Calculated properties

Q: What does PBEsol, Reuss's bound at 300 K give for KSm$_{2}$Hg$_{2}$Tl (P4/mmm, tetragonal)?
A: The PBEsol Reuss bulk modulus K$_{R}$ at 300 K is 33 GPa.

Task: estimate the r²SCAN result for ilmenite-type zinc metagermanate (R$\bar{3}$, rhombohedral).
Answer: mass per unit volume 6.26 g cm⁻³, energy relative to competing phases 10 meV/atom and atomisation energy per atom 4.53 eV/atom

Q: What does r2SCAN+U+rVV10 give for iron(II) fluoride (FeF$_{2}$) (P2/m, monoclinic)?
A: The largest atomic magnetic moment is 3.46 μB and the magnetic energy difference ΔE = E$_{other}$ − E$_{FM}$ (lowest-energy other order) is -15.5 meV per magnetic atom.
Experimentally, FeF2 (P42/mnm) has an ordered moment of 4 μB (for Fe, 23 K).

Q: What does r²SCAN give for magnesium iron nickel hydride (MgFeNi6H2) (Fm-3m, No. 225)?
A: The volume per atom is 9.4 A^3/atom.

Task: estimate the r2SCAN+U result for Li$_{3}$CrF$_{6}$ (R3, rhombohedral).
Answer: calculated band gap E$_{g}$ 4.24 eV

Q: What does r2SCAN+rVV10 give for ReTeS (F$\bar{4}$3m, cubic)?
A: The mass per unit volume is 8.98 g cm⁻³ and the atomisation energy per atom is 4.97 eV/atom.

Task: estimate the r²SCAN result for NaTl-type NaIn (+2.4% biaxial strain in the (001) plane, other dimensions held).
Answer: frequency of the lowest Γ-point optical mode (negative values denote imaginary frequencies) 95.27 1/cm, phonon-limited basal-plane resistivity at 300 K 27.14 μΩ·cm, e-ph resistivity at 300 K (I ∥ c) 30.78 μΩ·cm, dimensionless electron–phonon coupling λ$_{el}$-ph 0.263 and electron mean free path λ (300 K) 15.95 nm

Task: estimate the PBEsol result for WGeTi (I4mm, tetragonal) (remark: without LO-TO splitting).
Answer: top zone-centre optical mode 290 1/cm

Q: What does r²SCAN give for TaWSi$_{4}$ (P4/mmm, tetragonal)?
A: The phonon-limited basal-plane resistivity at 300 K is 11.35 μΩ·cm, the e-ph resistivity at 300 K (I ∥ c) is 37.88 μΩ·cm, the dimensionless electron–phonon coupling λ$_{el}$-ph is 0.196 and the electron mean free path λ (300 K) is 15.84 nm.

Task: estimate the PBE result for chromium(III) oxychloride (CrOCl) (Pmmn, orthorhombic).
Answer: volume per atom 18.2 A^3/atom

Q: What does PBE give for DyBi$_{2}$O$_{4}$I (P4/mmm, tetragonal)?
A: The mass per unit volume is 8.45 g cm⁻³ and the energy relative to competing phases is -45 meV/atom.

Q: What does r²SCAN give for alumina (Al$_{2}$O$_{3}$) (Pbcn, orthorhombic)?
A: The calculated smallest valence-to-conduction band gap at the same k-point is 6.602 eV.
Experimentally, Al2O3 (α, R-3c) has a band gap of 8.8 eV (300 K).

Task: estimate the r²SCAN result for MgBe3Ge2O8 (P3).
Answer: electronic part of the relative permittivity (ε$_{el}$) 2.40

Q: What does r²SCAN give for V$_{6}$PdSi (Pm$\bar{3}$, cubic)?
A: The volume per atom is 13.3 A^3/atom.

Task: estimate the r2SCAN+U result for sodium cobalt oxide (NaCo3O6) (C2/m, No. 12).
Answer: mass per unit volume 4.32 g cm⁻³ and energy relative to competing phases 36 meV/atom

Task: estimate the PBEsol result for spinel ZnGa2O4 (Fd-3m).
Answer: mass per unit volume 6.129 g cm⁻³, mean NN distance 1.980 Å, lattice parameter a 8.352 Å and Ga-site bond length averaged over the 6 nearest neighbours 1.997 Å
Experimentally, it has a density of 6.08 g/cm³ (spinel, X-ray density) and a = 8.34 Å (H1_1 (spinel type), diffraction).

Q: What does r²SCAN give for NaYCo$_{2}$O$_{4}$ (P4/mmm, tetragonal)?
A: The magnetic moment per atom is 0.00 μB per atom.

Task: estimate the PBEsol result for Na$_{2}$HgO$_{2}$ (I4/mmm, tetragonal) (remark: without LO-TO splitting).
Answer: top zone-centre optical mode 622 1/cm

Task: estimate the r2SCAN+rVV10 result for Na$_{4}$SnSb$_{3}$ (Pmm2, orthorhombic) (element: Sb).
Answer: electric field gradient V$_{zz}$ at the Sb site -43.69 10²¹ V/m², Sb quadrupolar asymmetry parameter η$_{Q}$ 0.16, magnitude of e²Qq/h for ¹²¹Sb 573.7 MHz and highest ¹²¹Sb NQR frequency 171.2 MHz

Task: estimate the a fit to the RPA's screening (on r2SCAN's bands) result for Tl$_{2}$SeCl$_{6}$ (Fm$\bar{3}$m, cubic).
Answer: screening parameter μ 1.24 Å⁻¹

Task: estimate the r²SCAN result for Ga$_{2}$InP$_{3}$ (P3m1, trigonal).
Answer: formation energy per atom -0.44 eV/atom

Task: estimate the r²SCAN result for Li$_{2}$YReO$_{6}$ (R3, rhombohedral).
Answer: volume per atom 11.2 A^3/atom

Task: estimate the r²SCAN result for Li$_{3}$TaS$_{4}$ (P6$_{3}$mc, hexagonal).
Answer: mass per unit volume 3.08 g cm⁻³ and atomisation energy per atom 4.41 eV/atom

Q: What does SCAN give for sodium chloride (NaCl) (at 2 GPa)?
A: The calculated smallest valence-to-conduction band gap at the same k-point is 6.311 eV.
Measurements on NaCl (Fm-3m) at ambient pressure find a band gap of 9.0 eV.

Q: What does PBEsol give for Ba$_{2}$CaHf$_{3}$O$_{9}$ (Amm2, orthorhombic)?
A: The formation energy per atom is -3.62 eV/atom.

Q: What does r²SCAN give for Li$_{2}$SiAs$_{2}$ (P$\bar{4}$m2, tetragonal)?
A: The formation energy per atom is -0.35 eV/atom.

Q: What does r2SCAN+rVV10, from the optical spectrum give for LiTe (Cmcm)?
A: The Drude plasma energy ħω_p is 5.32 eV.

Q: What does r²SCAN give for CaHg2Ge2 (I4/mmm)?
A: The mass per unit volume is 8.23 g cm⁻³, the energy relative to competing phases is 173 meV/atom, the atomisation energy per atom is 2.32 eV/atom and the total density of states (TDOS) at E$_{F}$ is 0.15 per eV per atom.

Task: estimate the r2SCAN+rVV10 result for a (310)-oriented surface of BaGa$_{2}$SiTe$_{6}$ (I222, orthorhombic).
Answer: surface energy per unit area 0.31 J m-2

Q: What does RPBE give for Ti$_{2}$CS (P6$_{3}$/mmc, hexagonal) (+2% biaxial strain in the (0001) plane)?
A: The calculated band gap E$_{g}$ is 0.00 eV.
Experiment gives unstrained Ti2CS (MAX phase, P63/mmc) a band gap of 0 eV (a metal, no gap).

Q: What does r2SCAN+rVV10 give for SrCr2O4 (Pmmn)?
A: The volume per atom is 12.4 A^3/atom.
As measured, it has a volume of 12.51 Å³/atom (diffraction).

Q: What does PBEsol give for K$_{2}$NaInF$_{6}$ (Fm$\bar{3}$m, cubic)?
A: The mass per unit volume is 3.477 g cm⁻³, the mean NN distance is 2.277 Å, the lattice parameter a is 8.574 Å and the K-site bond length averaged over the 12 nearest neighbours is 3.032 Å.